chalcopyrite CuInSe2 [I-42d] by HSEsol => G (polycrystalline average) 24.8 GPa, E (polycrystalline average) 65.9 GPa, isotropic transverse contraction ratio 0.330, C11 83.6 GPa, C12 54.3 GPa, C13 55.1 GPa [experimental value: shear modulus 21.81 GPa (polycrystal, 295 K, from pulse-echo speeds of sound), Young's modulus 68.8 GPa (chalcopyrite, ultrasound), Poisson's ratio 0.35 (polycrystal, 295 K, from pulse-echo speeds of sound)]
ceria (ceric oxide) [Fm-3m] by SCAN => G (polycrystalline average) 75.0 GPa, E (polycrystalline average) 199 GPa, isotropic transverse contraction ratio 0.327, C11 365 GPa, C12 105 GPa, C13 105 GPa [experimental value: shear modulus 82.7 GPa (cubic fluorite, ceramic, ultrasonic shear sound speed and XRD density), Young's modulus 200 GPa (ceramic, 297 K), Poisson's ratio 0.311 (cubic), C11 403 GPa (Brillouin scattering), C12 105 GPa (fluorite, single crystal, 298 K)]
sodium nitrite (NaNO2) [Imm2] by HSEsol => G (polycrystalline average) 13.0 GPa, E (polycrystalline average) 33.8 GPa, isotropic transverse contraction ratio 0.301, C11 34.3 GPa, C12 21.1 GPa, C13 11.6 GPa